Calculated properties

## AuMo3S6 (P-6m2)
r²SCAN+rVV10 results
magnetic moment per atom: 0.00 μB per atom

## beta-Y2Si2O7 (C2/m)
HSE06@PBE results
calculated band gap: 6.69 eV

## B1 CaSe, +2.4% biaxial strain in the (001) plane, other dimensions held
GGA-PBEsol results
E_strained − E_unstrained: 10.62 meV per atom
mean in-plane stress σ_∥ (positive = tensile): 2.842 GPa

## S₃O₄Cl₆ (C2, monoclinic)
r²SCAN+D4 results
cell volume per atom: 23.8 Å³/atom

## K₂Ba₄Nb₂O₉(O₂) (P1, triclinic), no spin
r²SCAN results
calculated band gap: 3.36 eV

## CsNbMoO6 (Ima2)
r²SCAN results
calculated E_P at the smallest direct gap: 0.00 eV

## MgTiBr₄ (R-3m, rhombohedral)
r²SCAN+rVV10 results
cell volume per atom: 26.3 Å³/atom

## Na₂FeTiO₄ (P2/m, monoclinic)
r²SCAN results
current spin polarization P (maximized over direction): 7 %
largest altermagnetic splitting between spin-up and spin-down bands: 0.13 eV
avg. altermagnetic splitting ΔE_avg: 0.046 eV
energy of the lowest non-altermagnetic order relative to the lowest altermagnetic order: 0.0 meV per magnetic atom

## BaAlGeH (P3m1, trigonal)
GGA-PBE results
electron effective mass: 0.26 m₀

## NaCl-type BaSe, at 8 GPa
GGA-PBEsol results
cell volume per atom: 30.6 Å³/atom
observed: BaSe (Fm-3m) at ambient pressure: volume 35.94 Å³/atom (diffraction)

## CaIr₃GaGe (P-6m2, hexagonal)
r²SCAN results
mass density: 12.20 g/cm^3
crystal binding energy relative to isolated atoms: 5.58 eV per atom
N(E_F): 0.48 per eV per atom

## PaCI (P4/nmm, tetragonal)
HSE results
calculated minimum direct band gap: 1.92 eV